First-principles data

r2SCAN predicts that V_Co (q = 0) in B2 FeCo (Co-rich) has a defect formation energy of 2.0 eV.
r2SCAN predicts that Ba₂NiPtO₆ (space group Fm3̄m) has an average spin moment m_s per Ni site including the moments it induces of 2.05 μB and an average spin moment m_s per Pt site including the moments it induces of 1.94 μB.
r²SCAN+U shifted to the HSE06 gap gives K₂TlUBr₆ (space group C2/m) an index of refraction at 589 nm along a principal axis tilted 16° from a of 1.83, an index of refraction along b at a wavelength of 589 nm of 1.83 and a principal refractive index at 589 nm (axis inclined 18° to c) of 1.86.
r²SCAN+rVV10 predicts that C₇H₈BrNO₂ (space group P2₁/c) has a calculated electronic band gap of 3.1 eV.
r²SCAN+U shifted to the HSE06 gap predicts that Na₂VO(SO₄)₂ (space group P2₁2₁2₁) has a refractive index in the long-wavelength limit of 1.63, an electronic part of the relative permittivity (ε_el) of 2.67, a 589 nm refractive index of 1.65, a Δn(λ → ∞) of 0.081, an optical anisotropy Δn (589 nm) of 0.089 and an Abbe value of 47.
Measurements on K3Fe(CN)6 (P21/c) find a density of 1.89 g/cm³ (monoclinic). r2SCAN gives monoclinic potassium ferricyanide (space group P2₁/c) a shear modulus of elasticity of 4.7 GPa, a Young's modulus E of 12.9 GPa, a Poisson ratio of 0.39, a volumetric mass density of 1.88 g/cc, a bulk modulus B of 18.6 GPa and an A_U of 6.7.
r²SCAN+U+rVV10 shifted to the HSE06 gap gives RbFeInCl₆ (space group C2) a direct absorption edge (α = 1 μm⁻¹) of 3.56 eV, a calculated blueshift of the absorption onset from the bandgap of 0.06 eV, a direct absorption edge (α = 10 μm⁻¹) of 5.30 eV, a direct contribution to the absorption coefficient at 589 nm of 0.00 per μm and a limiting efficiency of a 0.5-micrometre-thick solar cell based on the direct absorption spectrum of 0.6 %.
r²SCAN+rVV10 predicts that the tetragonal Sr₂Nb₅O₉(001)/tetragonal Ta₂Ni(110) interface has a work per unit area to separate the interface into two free surfaces of 2.98 J m⁻², a shortest interatomic distance across the interface of 2.11 Å and a Φ(Sr₂Nb₅O₉) − Φ(Ta₂Ni) of -0.875 eV.
a Pourbaix diagram (r²SCAN, with tabulated energies of ions and oxides) predicts that PbTi₂O₆ (space group Pbcn) (pH: 7) has a Gibbs free energy relative to the stable Pourbaix phases at 1.23 V and pH 7 of 0.02 eV per atom, a proportion of atoms other than O and H forming aqueous or gaseous species at 1.23 V and pH 7 of 0.00 % and a V(O-containing solid products)/V(parent) at pH 7, E = 1.23 V of 1.0.
r²SCAN+rVV10 predicts that Ba6Mn5O16 (space group Cmce) has a magnetic moment of 0.0 μB/atom.
In experiments on NaLaMo2O8 (scheelite, I41/a), the density is 4.79 g/cm³ (single crystal). r2SCAN predicts that scheelite-type NaLaMo2O8 (space group I-4) has a ΔE_hull of 0.0 meV atom⁻¹, an E_coh of 5.88 eV per atom and a volumetric mass density of 4.83 g/cc.
PET-OMAD-S (machine-learned potential) predicts that GaSbAl₄N₂P₄ (space group Cm) has a lowest zone-centre optic mode frequency (negative when imaginary) of 76.12 cm^-1.
r²SCAN with HSE06 band edges predicts that interstitial Sm in Sm2O2(CN2) (space group P-3m1) (remark: further charges may be stable) has a number of unpaired spins in the +3 charge state (4f electrons not counted) of 0.00, a number of unpaired spins in the +2 charge state (4f electrons not counted) of 1, a number of unpaired spins in the +1 charge state (4f electrons not counted) of 0.00, a number of unpaired spins in the 0 charge state (4f electrons not counted) of 1, a number of unpaired spins in the -1 charge state (4f electrons not counted) of 0.00 and a number of unpaired spins in the -3 charge state (4f electrons not counted) of 0.00.
r2SCAN gives RbNaPtF₆ (space group P312) an average electron effective mass of 17.00 m_0.
r2SCAN gives TbNi₂Ge₂ (space group I4/mmm) a formation energy of -0.7 eV per atom.
r²SCAN+rVV10 shifted to the HSE06 gap gives K₂P₂S₆ (space group Immm) a refractive index n along [100] at λ = 589 nm of 2.30, an index of refraction along b at a wavelength of 589 nm of 2.04 and an index of refraction for c-polarized light (589 nm) of 2.27.
SCAN+rVV10 predicts that TiSiC2 (space group R3m) has an average electron effective mass of 0.82 m_0.
r²SCAN + spin-orbit coupling predicts that CaBi₂Te₄ (space group R3̄m) (remark: The undoped crystal's own electrons and holes change the coefficient by 10 μV/K or more up to 10¹⁸ per cm³ at 300 K, up to 10¹⁹ at 600 K and up to 10²⁰ at 900 K, and the second set's often at heavier doping and lower temperature too. Those values, of which some even have their sign reversed, hang on the gap, and on giving electrons and holes the same relaxation time. r2SCAN usually makes a gap too narrow. HSE06 gives these bands a gap of 0.16 eV) has an intrinsic σ/τ along the a axis at 300 K of 0.31 ×10¹⁸ per Ω m s, an intrinsic σ/τ along the a axis at 600 K of 1.4 ×10¹⁸ per Ω m s, an intrinsic σ/τ along the a axis at 900 K of 3.0 ×10¹⁸ per Ω m s, a conductivity-to-relaxation-time ratio (undoped, c direction, 300 K) of 0.024 ×10¹⁸ per Ω m s, a conductivity-to-relaxation-time ratio (undoped, c direction, 600 K) of 0.12 ×10¹⁸ per Ω m s and a conductivity-to-relaxation-time ratio (undoped, c direction, 900 K) of 0.28 ×10¹⁸ per Ω m s.
r²SCAN+rVV10 predicts that Cr2Bi3 (space group P21/c) has a volumetric mass density of 9.28 g/cc, an E_hull (compound itself excluded from the hull) of 63 meV atom⁻¹, an E_coh of 2.96 eV per atom and a density of states at the Fermi energy of 0.22 per eV per atom.
r2SCAN gives the thallium(I) orthovanadate(3 2 1) surface (space group I4̄3m) (remark: perhaps lowered by a distortion) a surface energy of 0.2 J m⁻².
HSE06 gives the Cu₅Ge(1 0 0) surface (space group C2/m) (3.8 Å film) (remark: doubtful: it includes the strain energy of another functional's geometry) a surface energy of 1.4 J m⁻².
r2SCAN predicts that the FePd₅(1 1 0) surface (space group Cmmm) (terminated by Pd over Fe and, on the other side, terminated by Pd over Pd and Pd) has a γ_avg of 1.90 J m⁻² and a mean surface stress (f_xx + f_yy)/2 (tension positive) of 1.8 N/m.
r²SCAN+rVV10 gives Cs₃AuTe₂ (space group R3̄c) a maximum phonon wavenumber of 197 cm^-1, a highest zone-centre LO frequency of 197 cm^-1, a centroid of the phonon DOS of 64 cm^-1, a Debye characteristic temperature from the first moment of the phonon spectrum of 123 K, a widest gap in the phonon density of states of 47 cm^-1 and a ZPVE of 12.0 meV atom⁻¹.
r2SCAN predicts that Ca₂Ni₄InSn₃ (space group P4̄m2) has a formation energy of -0.4 eV per atom.
HSE06 predicts that Ba₂RuPbS₆ (space group P4/mmm) (remark: doubtful: it includes the strain energy of another functional's geometry) has a formation energy of -0.8 eV per atom.
r²SCAN+U gives NaNiFeF6 (space group P-31c) a ΔE_hull of 14 meV atom⁻¹ and a volumetric mass density of 3.68 g/cc.
r2SCAN predicts that Na3Np2VSe6 (space group C2/m) has an orbital-resolved DOS at E_F for Np 6d (eV⁻¹ per Np atom) of 0.035, an orbital-resolved DOS at E_F for Np 5f (eV⁻¹ per Np atom) of 0.65, an orbital-resolved DOS at E_F for V 3d (eV⁻¹ per V atom) of 0.35 and an orbital-resolved DOS at E_F for Se 4p (eV⁻¹ per Se atom) of 0.063.
r2SCAN gives CrMnGaC (space group P63mc) a L* value of 77, a CIELAB a* of 4, a b* (CIELAB color) of 2 and a C* (CIELAB color) of 5.
r²SCAN+rVV10 gives the hexagonal NiSb(0001)/trigonal La₂O₃(0001) interface (remark: this method failed a lab check: work of separation) a work per unit area to separate the interface into two free surfaces of 2.18 J m⁻².
r²SCAN+rVV10 predicts that the cubic LiZn(111)/A15 Nb₃Au(111) interface has a work per unit area to separate the interface into two free surfaces of 2.80 J m⁻², a shortest interatomic distance across the interface of 2.63 Å and a Φ(LiZn) − Φ(Nb₃Au) of -1.01 eV.
r2SCAN predicts that Ti₄CuZn₃ (space group P4/mmm) has an average spin moment m_s per Ti site including the moments it induces of 0.92 μB.
r²SCAN+rVV10 and r²SCAN gives Bi₂Se₂S (space group R3m) an electron–LO-phonon coupling constant α_e of 0.616, an e⁻ polaron binding energy of 13 meV, an e⁻ polaron eff. mass of 0.22 m_0, a hole Fröhlich coupling constant of 0.977, a hole-polaron binding energy E_b of 21 meV and an effective mass of the hole polaron of 0.66 m_0.